Computed values

Q: What does PBEsol+DMFT give for cubic Ni3In intermetallic (No. 221) (under uniaxial strain of +2% in the [110] direction)?
A: The linear specific heat coefficient γ is 27.152 mJ/(mol K²).
Measurements on Ni3In (P63/mmc) find a Sommerfeld coefficient of 51.6 mJ/(mol K²) (with the phonons' share taken from Ni₃Sn, at a low temperature, from the heat capacity, on a sintered polycrystal).

Task: estimate the r²SCAN, harmonic, at constant volume result for tetragonal ordered Mg0.75Zn0.25Se (No. 121).
Answer: lattice specific heat at 298 K in the harmonic approximation (r2SCAN) 46.2 J/(mol K)

Q: What does DFT (r2SCAN) give for tetragonal FeNi4Pt4 intermetallic (No. 139)?
A: The energy above the hull (EAH) is 0.0 meV atom⁻¹, the cohesive energy per atom is 5.31 eV atom⁻¹, the N(EF) is 0.56 per eV per atom, the band value of the electronic specific heat coefficient is 11.79 mJ/(mol K²), the calculated density is 15.22 g cm⁻³ and the energy of formation including the spin-orbit interaction is -0.189 eV atom⁻¹.

Q: What does DFT (r2SCAN) give for Sc8CN3S3 (R-3m)?
A: The energy above the hull (EAH) is 39 meV atom⁻¹, the cohesive energy per atom is 6.04 eV atom⁻¹, the N(EF) is 0.38 per eV per atom, the band value of the electronic specific heat coefficient is 13.3 mJ/(mol K²) and the calculated density is 3.75 g cm⁻³.

Q: What does DFT (r2SCAN) give for AgMo6Se4S4 (P1)?
A: The energy above the hull (EAH) is 45 meV atom⁻¹, the cohesive energy per atom is 4.55 eV atom⁻¹, the N(EF) is 0.55 per eV per atom, the band value of the electronic specific heat coefficient is 19.4 mJ/(mol K²) and the calculated density is 6.29 g cm⁻³.

Q: What does DFT (r2SCAN) give for tetragonal IrO6SbZn (No. 102)?
A: The phonon entropy at 50 K is 7.2 J/(mol K), the phonon entropy at 100 K is 35.1 J/(mol K), the phonon entropy at 200 K is 99.9 J/(mol K), the phonon entropy at 298 K is 159.3 J/(mol K), the phonon entropy at 600 K is 290.7 J/(mol K) and the phonon entropy at 1000 K is 399.6 J/(mol K).

Q: What does r²SCAN+rVV10 give for orthorhombic SSeSi (No. 65)?
A: The Cv(50 K) is 18.6 J/(mol K), the Cv(100 K) is 35.4 J/(mol K), the Cv(200 K) is 54.3 J/(mol K), the Cv(298 K) is 63.3 J/(mol K), the Cv(600 K) is 71.4 J/(mol K) and the Cv(1000 K) is 73.5 J/(mol K).

Task: estimate the DFT (r2SCAN) result for orthorhombic CaPbTi2O6 (calcium lead titanium oxide) (No. 38).
Answer: minimum optical phonon frequency ω_min at the Γ point (imaginary modes negative) 79.71 1/cm, molar heat capacity at constant pressure and 300 K 196.1 J/(mol K) and entropy (298.15 K) 210.3 J/(mol K)

Q: What does DFT (r2SCAN) give for Sc2GaAs (Cmcm)?
A: The energy above the hull (EAH) is 8 meV atom⁻¹, the cohesive energy per atom is 4.57 eV atom⁻¹, the N(EF) is 0.43 per eV per atom, the band value of the electronic specific heat coefficient is 4.08 mJ/(mol K²) and the calculated density is 4.78 g cm⁻³.

Q: What does PBEsol+DMFT give for NiAu2 (C2/m) (at 16 GPa)?
A: The linear specific heat coefficient γ is 8.175 mJ/(mol K²).

Q: What does DFT (r2SCAN) give for Mg4Au3Sn (R-3m)?
A: The energy above the hull (EAH) is 73 meV atom⁻¹, the cohesive energy per atom is 3.00 eV atom⁻¹, the N(EF) is 0.28 per eV per atom, the band value of the electronic specific heat coefficient is 5.28 mJ/(mol K²), the calculated density is 8.93 g cm⁻³ and the energy of formation including the spin-orbit interaction is -0.456 eV atom⁻¹.

Task: estimate the DFT (r2SCAN) result for tetragonal Lu2OsPd intermetallic (No. 123).
Answer: energy above the hull (EAH) 0.0 meV atom⁻¹, cohesive energy per atom 5.91 eV atom⁻¹, N(EF) 0.26 per eV per atom, band value of the electronic specific heat coefficient 2.48 mJ/(mol K²), calculated density 14.11 g cm⁻³ and energy of formation including the spin-orbit interaction -0.691 eV atom⁻¹